At the r²SCAN level, Mo3Np2Si4 in P21/c shows a C46 of 4.6 GPa.
According to r²SCAN+D3(BJ), Te2Ti in Pa-3 has an average volume per atom of 27 Å³ per atom. Experimentally, Te2Ti (P-3m1) has a volume of 26.76 Å³/atom (diffraction).
According to r²SCAN, Al3AuPt2Zr3 in P-62m has a G of 66.4 GPa, a Young's modulus (Y) of 175 GPa, a Poisson's coefficient ν of 0.31, a crystal density of 9.63 g/cm3, a bulk modulus of elasticity of 157 GPa and an elastic anisotropy index Aᵁ of 0.52.
According to MACE-MPA-0 (machine-learned potential), AsLi5O5 in C2/m has a G_VRH of 73.61 GPa, an isotropic Young's modulus in the Voigt–Reuss–Hill (VRH) scheme of 175.4 GPa, a ν (Hill average) of 0.191, a longitudinal acoustic velocity (polycrystalline average) of 7.888 km/s, a transverse acoustic velocity v_T in polycrystalline form of 4.874 km/s and a Debye temperature (elastic) of 762.8 K.
At the r²SCAN level, CaIn2Sc in P4/mmm shows a B_0 of 52 GPa.
At the r²SCAN level, Ba4PtO6 in R-3c shows an n-type DOS effective mass of 9.0 mₑ, a N_c at 300 K of 6.7e+20 per cm³, a gap to the next-higher conduction band of 0.00 eV, a valence-band hole effective mass of 1.6 mₑ, an effective hole mass for density of states calculations of 1.5 mₑ and an effective density of states in the valence band at 300 K of 4.7e+19 per cm³.
According to r²SCAN+rVV10, CoTe2 in P-3m1 has a vibrational free energy at 50 K of 26 meV atom⁻¹, a vibrational free energy at 100 K of 21 meV atom⁻¹, a vibrational free energy at 200 K of -2 meV atom⁻¹, a vibrational free energy at 298 K of -36 meV atom⁻¹, a vibrational free energy at 600 K of -184 meV atom⁻¹ and a vibrational free energy at 1000 K of -439 meV atom⁻¹.
According to r²SCAN+U, the (10-11) surface of Sc3VO6 in R-3 (ending in half a plane of V over O) has a γ_surf of 2.1 J/m².
According to GGA-PBEsol, ordered ZnS0.8Te0.2 in I-4 has a c13 of 57.98 GPa, a c33 of 97.70 GPa, a c44 of 44.07 GPa, a ν (Hill average) of 0.305, a longitudinal acoustic velocity (polycrystalline average) of 4.941 km/s and a transverse acoustic velocity v_T in polycrystalline form of 2.619 km/s.
At the optB86b-vdW level, Al2Ni in Cmmm (remark: doubtful: it includes the strain energy of another functional's geometry) shows a formation energy from the elements of -0.3 eV per atom.
According to r²SCAN+rVV10, amorphous Ta41Hf27Zr27Al5 oxide (remark: a learned potential made the glass; this method failed its lab check; its conductivities tend to be low) has an Allen-Feldman thermal conductivity at 600 K of 0.990 W m-1 K-1.
At the r²SCAN level, O2Si in C2/m (remark: has imaginary modes; without LO-TO splitting) shows a highest-frequency Γ mode without LO–TO splitting of 1269 cm⁻¹. Measurements on O2Si (rutile (stishovite), P42/mnm) find a highest zone-centre phonon of 967 cm⁻¹ (Raman scattering).
According to r²SCAN+rVV10, non-crystalline Zn16.7Sn10.7Ge7.2Al5.2O60.2 (remark: a learned potential made the glass) has a Cahill-Pohl minimum thermal conductivity at 300 K of 1.0 W m-1 K-1, a glass-limit thermal conductivity from Cahill's formula for T ≫ Θ_D of 1.1 W m-1 K-1, a longitudinal sound velocity of 5.34 km/s and a shear wave speed of 2.74 km/s.
At the r²SCAN level, C3Cr4Ga3Sc2 in C2/c shows a formation energy from the elements of -0.4 eV per atom.
At the r²SCAN level, Ba2F2OSe2V2 in I4/mmm shows a 4p orbital population per Se atom (occupied states) of 5.0, a centre of gravity of the occupied Se 4p states with respect to the top of the valence band of -4.21 eV, a 2p orbital population per F atom (occupied states) of 5.7 and a centre of gravity of the occupied F 2p states with respect to the top of the valence band of -6.55 eV.
At the r²SCAN level, Sb2VZr5 in I4/mcm shows a principal EFG component V_zz at the V site of -1.37 ×10²¹ V/m², an EFG asymmetry (V) of 0.00, a magnitude of C_Q(V) of 1.72 MHz, a V NQR frequency ν_NQR (highest line) of 0.368 MHz, a principal EFG component V_zz at the Sb site of -13.2 ×10²¹ V/m² and an EFG asymmetry (Sb) of 1.
According to r²SCAN, In2LaZn in Cmcm has an unscreened plasma energy of the conduction electrons of 3.49 eV, a minimum Drude plasma frequency over polarization directions of 3.16 eV, a lowest bulk plasmon energy of 11.83 eV, a localised surface plasmon Q factor (−ε_1/ε_2) for 633 nm light of 0.11, a total solar absorptance of an opaque surface of 38 % and a luminous transmittance of a 10 nm thick film of 18 %.
At the r²SCAN level, Ag2BeBrI3 in Cm shows a mean high-frequency relative permittivity of 3.981 and an orientationally averaged refractive index in the long-wavelength limit of 1.995.
According to r²SCAN, Ba2GaGeN in P21/m has a magnetic moment of 0.0 μ_B/atom.
According to r²SCAN, ordered RhSn0.25Si0.75 in Pm has a Rh–Si nearest-neighbor distance of 2.38 Å and a Rh–Sn nearest-neighbor distance of 2.60 Å.
At the r²SCAN level, CoHfNiPt in Pmmm shows an absolute value of the spin moment μ_S at the Hf site (SOC included) of 0.15 Bohr magnetons, an absolute value of the spin moment μ_S at the Co site (SOC included) of 1.07 Bohr magnetons, an absolute value of the spin moment μ_S at the Ni site (SOC included) of 0.22 Bohr magnetons and a total spin magnetization with SOC of 0.88 μB per formula unit.
According to DD-RSH-CAM, the point defect Zn_{N} in N2Sr2Zn in I4/mmm has a trap level E_t − E_v (1+/0) of 1.54 eV, a trap depth E_c − E_t (1+/0) of 0.45 eV, a trap level E_t − E_v (0/1-) of 1.75 eV and a trap depth E_c − E_t (0/1-) of 0.23 eV.
At the r²SCAN level, 4H-CSi shows an ordinary refractive index of 2.556 and an index of refraction for c-polarized light of 2.606. When CSi (P63mc) is measured, the refractive index is 2.659 (4H, in the basal plane) and the refractive index is 2.7771 (4H, at 467 nm, along c, prism).
At the r²SCAN+U+rVV10 level, O2TeV in C2/m shows a color coordinate L* of 76, an a* of 7, a color parameter b* of -2 and a C* of 7.
According to HSE12, Br6CsHgIn in P312 has a calculated min. direct gap of 3.751 eV.
At the r²SCAN level, B5CoTa3 in R32 shows a lattice mismatch strain on ZnO(0001) (best symmetry-preserving match) of 0.90 %, a minimum coincidence cell area A_min on ZnO(0001) for misfit up to 2% of 27 Å², an in-plane strain for the best simple symmetry-conserving match to (0001)-oriented ZnO of 0.90 % and a strain ε at the optimal simple lattice match with ZnO(0001) of 0.90 %.
At the r²SCAN+rVV10 level, Cs2NaCmAt6 in Fm-3m shows a calculated energy band gap of 2.5 eV.
At the r²SCAN + spin-orbit coupling level, mobile electrons in ordered Sr0.75Ca0.25HfO3 in Pm shows a maximum S²σ/τ at 300 K for abs(S) ≥ 100 μV/K of 6.3 ×10¹⁰ W/(m K² s) and a maximum S²σ/τ at 600 K for abs(S) ≥ 100 μV/K of 27 ×10¹⁰ W/(m K² s).
According to r²SCAN, the neutral point defect Va_{O} in B2La5N4O2 in P-1 (simulation box of 26 atoms) has a DOS near E_F (about ±0.4 eV) of 0.281 states/eV per atom.
According to GGA-PBEsol, CuNiPdSi3Y3 in P-6 has a lowest Γ-point phonon frequency excluding acoustic modes (imaginary reported as negative) of 110.0 cm⁻¹.
According to r²SCAN, BiCuO3 in P21/c (at 600 K) has a phonon frequency below which 50% of the heat is carried for a grain size of 100 nm of 46 cm⁻¹ and a phonon frequency below which 90% of the heat is carried for a grain size of 100 nm of 236 cm⁻¹.
According to r²SCAN, CaYPd4Ga2 in P-6m2 has a crystal density of 7.607 g/cm3, an average nearest-neighbor distance ⟨d_NN⟩ of 2.695 Å, a cell length a of 4.355 Å, a unit-cell parameter c of 9.224 Å and a mean distance between the gallium site and the 6 closest atoms of 2.605 Å.